First-principles data

[GGA-PBEsol] SmRh2 [Fd-3m]: volume = 18 Å³/atom; vs observed: volume 17.86 Å³/atom (diffraction)
[r²SCAN+rVV10] rhombohedral KErS2(0001) grown on trigonal MgI2(0001): work of separation = 0.175 J/m², shortest distance across = 3.66 Å, interface dipole = -0.344 eV
[r²SCAN] Mg6InBi [P4/mmm]: plasma frequency = 6.69 eV, rms Fermi velocity = 10.3 ×10⁵ m/s, resistivity times mean free path = 11.8 ×10⁻¹⁶ Ω m², lowest plasma frequency = 6.45 eV, highest plasma frequency = 6.80 eV, resistivity times mean free path along best axis = 11.4 ×10⁻¹⁶ Ω m²
[r²SCAN+rVV10] trigonal RhSF [P3m1, no. 156], at 300 K: median speed (heat carriers along the best direction) = 2.8 km/s, median lifetime (heat carriers along the best direction) = 15 ps
[r²SCAN] monoclinic CuRhLa2 [P21/m, no. 11]: density = 7.57 g/cm³, energy above competing phases = 16 meV/atom, cohesive energy = 4.79 eV/atom, states at Fermi level = 0.74 per eV per atom
[r²SCAN+rVV10] rhombohedral Lu2PbBr2 [R-3m, no. 166]: calculated least direct gap = 0.83 eV, calculated band gap with spin-orbit coupling = 0.00 eV
[r²SCAN] hexagonal Mo3WN8 [P-6m2, no. 187]: energy of formation = -0.4 eV/atom
[r²SCAN] tetragonal TaGdNaKO5 [P4/nmm, no. 129]: vibrational free energy (50 K) = 57 meV/atom, vibrational free energy (100 K) = 54 meV/atom, vibrational free energy (200 K) = 41 meV/atom, vibrational free energy (298 K) = 20 meV/atom, vibrational free energy (600 K) = -82 meV/atom, vibrational free energy (1000 K) = -275 meV/atom
[HSE06+BSE] rhombohedral COSe [R3m, no. 160], on the lattice of COS: binding energy of the lowest direct exciton = 3.286 eV, energy of the lowest bright exciton = 4.244 eV
[r²SCAN] monoclinic Pt2Ca3Si4 [C2/m, no. 12]: states at the Fermi level = 0.38 per eV per atom
[r²SCAN+U] triclinic NiCa2Te4O10Cl2 [P-1, no. 2]: bulk over shear modulus = 2.05, longitudinal sound speed = 4.21 km/s, transverse sound speed = 2.29 km/s, mean sound speed = 2.55 km/s, Debye temperature = 298 K, minimum lattice thermal conductivity = 0.75 W/(m K)
[r²SCAN] monoclinic MgMo2O7 (magnesium dimolybdate) [P21/c, no. 14], neutral missing oxygen atom (v_O), site 4e at 0.2 0.62 0.91, O-rich: unrelaxed formation energy = 5.34 eV, change of net moment = 0.0 μB
[r²SCAN] trigonal MoWTa2C4 [P3m1, no. 156], (11-20) facet, 4.4 Å film: calculated band gap = 0.0 eV
[r²SCAN+rVV10] amorphous Y40Sc29La17Zr14 oxide (remark: a learned potential made the glass): density = 5.093 g/cm³, Young's modulus = 115.688 GPa, mean coordination of the cations = 6.162, mean bond length = 2.252 Å, formation energy = -3.786 eV/atom
[GGA-PBEsol] stannite-type CdCu2GeTe4, +1.2% biaxial strain in the (001) plane: energy relative to the unstrained cell = 1.370 meV/atom, mean in-plane stress, positive in tension = 0.687 GPa
[r²SCAN] Hf2Pd3Hg [P4mm]: nearest neighbours (Hf–Pd) = 2.75 Å, nearest neighbours (Pd–Pd) = 2.83 Å, nearest neighbours (Pd–Hg) = 2.87 Å
[r²SCAN's bands fitted to HSE06's (with spin-orbit coupling)] Ga8O5(BO4)(BO3)3 [Cm]: band gap of the bands used, in HSE06 with spin-orbit coupling = 4.82 eV
[r²SCAN] Co2Al5 [P63/mmc]: density = 4.45 g/cm³, energy above competing phases = -17 meV/atom, cohesive energy = 4.32 eV/atom, states at Fermi level = 0.12 per eV per atom; vs observed: density 4.329 g/cm³ (X-ray)
[r²SCAN] tetragonal Ga4Ti2Ca [I4/mmm, no. 139]: bulk modulus = 88 GPa
[MACE-MPA-0 (machine-learned potential)] rhombohedral Hg3Mg2STe4 [R3m, no. 160]: volume = 34 Å³/atom
[HSE06] Fe2Co2Al7 [C2/m], (010) surface, 11.1 Å film (remark: doubtful: the k-mesh, or the interpolation on it, may be too coarse): work function = 4.0 eV
[r²SCAN+rVV10] C27H20Br2O3 [P1]: elastic constant (C24) = 2.0 GPa, elastic constant (C25) = 2.1 GPa, elastic constant (C26) = 3.5 GPa, elastic constant (C34) = -2.4 GPa, elastic constant (C35) = 0.3 GPa, elastic constant (C36) = -0.2 GPa
[HSE06] orthorhombic InAl3Ru2Ag [Amm2, no. 38], +3.6% biaxial strain in the (001) plane: calculated band gap = 0.0 eV
[r²SCAN+U] tetragonal Mn2ZnF6 [P42/mnm, no. 136], (110) facet, top layer 3 F, then Zn2Mn4F6: outer atoms move out from slab middle (F) = -0.04 Å